{"compound": "Cs2CaCl2I2", "space_group": "I4/mmm", "system": "+3% uniaxial strain along [100], other dimensions held", "method": "B3PW91", "computed electronic band gap [eV]": 5.7}
{"compound": "Ba6Ir5O16", "space_group": "Cmce", "method": "HSE06", "computed electronic band gap [eV]": 0.4}
{"compound": "ordered GeSe0.5S0.5", "space_group": "Pmc21", "method": "HSE06", "computed electronic band gap [eV]": 1.6, "experiment": "GeSe0.5S0.5 (alloy, Pnma): band gap 1.38 eV (polarised absorption and photoreflectance)"}
{"compound": "CrRh2Sb", "space_group": "I4/mmm", "method": "r²SCAN", "computed electronic band gap [eV]": 0.0}
{"compound": "CdK4O3", "space_group": "Cc", "method": "HSE06", "computed electronic band gap [eV]": 2.4}
{"compound": "Mg4Sc6HfZr", "space_group": "I4/mmm", "method": "GGA-PBEsol", "computed electronic band gap [eV]": 0.0}
{"compound": "Ag2Cl6Li", "space_group": "P21/c", "method": "HSE06", "computed electronic band gap [eV]": 0.0}
{"compound": "Ag3P6Pb2Si3", "space_group": "I-43m", "method": "HSE06", "computed electronic band gap [eV]": 0.9}
{"compound": "C9H7ClN2O2", "space_group": "P-1", "method": "HSE06", "computed electronic band gap [eV]": 2.3}
{"compound": "AgBiSe2", "space_group": "R-3m", "method": "HSE06", "computed electronic band gap [eV]": 1.7, "experiment": "AgBiSe2 (P-3m1): band gap 0.6 eV (at an unstated temperature)"}
{"compound": "ordered Mg0.25Cd0.75Te", "space_group": "P3m1", "system": "+2% uniaxial strain along [1-100]", "method": "RS-DDH", "computed electronic band gap [eV]": 1.8}
{"compound": "Rh2Pd2Pt", "space_group": "Cmcm", "method": "HSE06", "computed electronic band gap [eV]": 0.0}